- ZrTe2 (octahedral, P-3m1, Z = 1, metal-rich sample): conventional cell volume (measured) 89.59 Å³, or 29.86 Å³ per atom
- AgGaS2 (chalcopyrite, I-42d, 16 atoms per cell, 667 K, X-ray powder diffraction): conventional cell volume (measured) 342.5 Å³, or 21.41 Å³ per atom
- Hg2GeSe4 (low-temperature tetragonal, I-4, 14 atoms per cell): conventional cell volume (measured) 362.6 Å³, or 25.90 Å³ per atom
- NaZr2P3O12 (rhombohedral, R-3c, hexagonal axes, 108 atoms per cell, powder XRD): conventional cell volume (measured) 1529 Å³, or 14.16 Å³ per atom
- HoAl3 (Cu3Au type, Pm-3m, 4 atoms per cell): conventional cell volume (measured) 76.66 Å³, or 19.16 Å³ per atom
- Ti5Te4 (tetragonal, I4/m, Z = 2): conventional cell volume (measured) 389.7 Å³, or 21.65 Å³ per atom
- AgAsF7 (Pnma, Z = 4, diffraction): conventional cell volume (measured) 517 Å³, or 14.36 Å³ per atom
- MnSb2S4 (Pnma, Z = 4, diffraction): conventional cell volume (measured) 628.7 Å³, or 22.45 Å³ per atom
- C6H5N (I-42m, 96 atoms per cell, 120 K, diffraction): conventional cell volume (measured) 904.6 Å³, or 9.42 Å³ per atom
- V2AlC (MAX phase, P63/mmc, Z = 2, single crystal): conventional cell volume (measured) 96.07 Å³, or 12.01 Å³ per atom
- C2H5ON2 (C2/c, Z = 8, 296 K, diffraction): conventional cell volume (measured) 766.2 Å³, or 9.58 Å³ per atom
- HfMn2 (MgZn2 type, P63/mmc, Z = 4, X-ray powder diffraction): conventional cell volume (measured) 177.5 Å³, or 14.79 Å³ per atom
- AgAsS2 (trechmannite, R-3, hexagonal axes, Z = 18, single crystal): conventional cell volume (measured) 1544 Å³, or 21.44 Å³ per atom
- TiFe2O4 (H1_1 (spinel type), Fd-3m, 56 atoms per cell, diffraction): conventional cell volume (measured) 618.5 Å³, or 11.04 Å³ per atom
- CsCuHfSe3 (Cmcm, 24 atoms per cell, single crystal, 173 K, single-crystal X-ray diffraction): conventional cell volume (measured) 625.2 Å³, or 26.05 Å³ per atom
- Na2WO4 (Fd-3m, 56 atoms per cell, 298 K, time-of-flight neutron powder diffraction): conventional cell volume (measured) 761 Å³, or 13.59 Å³ per atom